In<sub>4</sub>CdAs<sub>4</sub>Se in R3m by HSE06+SOC => 300 K thermoelectric power (TEP) without doping -457 uV/K, 600 K thermoelectric power (TEP) without doping -260 uV/K, 900 K thermoelectric power (TEP) without doping -192 uV/K
Pa<sub>2</sub>SrS<sub>6</sub> in P-31m by r²SCAN+rVV10 => conduction-band density-of-states effective mass 9.2 m0, effective density of states in the conduction band at room temperature 7e+20 cm⁻³, energy difference between the first and second conduction bands 0.00 eV, hole mass 2.0 m0, density-of-states mass m<sub>d</sub>* for holes 8.0 m0, effective density of states for holes at room temperature 5.7e+20 cm⁻³
TiZrLa<sub>2</sub>SiGe in P222<sub>1</sub>, 1/1 superlattice by MACE-MPA-0 (machine-learned potential) => incompressibility 56 GPa
Fe<sub>4</sub>LaCaGe<sub>4</sub> in P4/mmm by r2SCAN => ΔE<sub>f</sub> -0.4 eV per atom
AlAuScLi in F-43m by mBJ => computed band-gap energy 0.5 eV
L21 GaVMn<sub>2</sub> by BEEF-vdW => lattice parameter a 5.838 Å [observed: a = 5.914 Å (polycrystal, powder XRD)]
Ca<sub>3</sub>Sr<sub>2</sub>Si<sub>7</sub> in P-62m by r2SCAN => rigidity modulus 40.3 GPa, modulus of elasticity in tension 98.6 GPa, ν 0.22, calculated density 2.91 g cm⁻³, bulk modulus B 59.1 GPa, A^U 0.04
Im-3m Nb(110) on Fm-3m RbBr(100) by r²SCAN+rVV10 => minimum atom–atom distance between film and substrate 2.80 Å, interfacial dipole energy 2.91 eV
ScTe in P4/nmm by r²SCAN+rVV10 => volume per atom 25 Å³ per atom [observed: ScTe (P63/mmc): volume = 24.71 Å³/atom (293 K, diffraction)]
ZnCdPdSc in F-43m by PBEsol (remark: without LO-TO splitting) => highest phonon wavenumber at q = 0 (without LO–TO splitting) 233 cm⁻¹
AlYSe<sub>3</sub> in Cm by r²SCAN+rVV10 => effective mass of electrons along the crystallographic b axis 0.30 m0, electron effective mass at 6° from the normal to the ab plane 0.59 m0, effective electron mass at 6° to the a direction 4.3 m0
Co<sub>2</sub>NdB<sub>2</sub> in I4/mmm by r2SCAN => bare plasma frequency ω<sub>pl</sub> 4.08 eV, root-mean-square Fermi velocity 4.69 ×10⁵ m/s, electrical resistivity times electron MFP 14.4 ×10⁻¹⁶ Ω m², lowest Drude plasma frequency 3.80 eV, ħω_p (max) 4.58 eV, product of resistivity and electron mean free path along the most favourable axis 11.2 ×10⁻¹⁶ Ω m²